Task: estimate the LDA result for monoclinic Al4N3F3 (C2, #5).
Answer: V/N 9 Å3/atom

Task: estimate the r2SCAN+rVV10 result for Na2CdTiS4 (P2/c).
Answer: V/N 20 Å3/atom

Q: What does r²SCAN give for orthorhombic NdCoAl2 (Cmcm, #63)?
A: The V/N is 19 Å3/atom.

Task: estimate the r2SCAN+rVV10 result for monoclinic CoRhO2(OH)2 (Cm, #8).
Answer: V/N 9 Å3/atom

Q: What does r2SCAN+rVV10 give for rhombohedral BaCaPCl (R3m, #160)?
A: The V/N is 30 Å3/atom.

Task: estimate the r2SCAN+rVV10 result for orthorhombic SbSBr (Pnma, #62).
Answer: V/N 27 Å3/atom
As measured, SbSBr (Pnma) has a volume of 26.18 Å³/atom (diffraction).

Task: estimate the r2SCAN+rVV10 result for tetragonal Mn2TlAsSe (I4mm, #107).
Answer: V/N 23 Å3/atom

Q: What does GGA-PBEsol give for cubic NbCo2 (Fd-3m, #227) (+0.5% biaxial strain in the (111) plane)?
A: The V/N is 12 Å3/atom.
Experiment gives unstrained NbCo2 (Fd-3m) a volume of 12.95 Å³/atom (diffraction).

Q: What does r2SCAN+D4 give for orthorhombic BiSbSe3 (Pnma)?
A: The V/N is 28 Å3/atom.

Task: estimate the LDA result for tetragonal MgCuO2 (P4mm, #99) (remark: doubtful: it relaxed to a cell whose proportions differ from the given one's by over 8%).
Answer: V/N 11 Å3/atom

Q: What does r2SCAN+rVV10 give for triclinic RuSi4P4 (P1, #1)?
A: The V/N is 17 Å3/atom.

Q: What does r²SCAN give for AgRh(CO3)2 (P63/m)?
A: The V/N is 11 Å3/atom.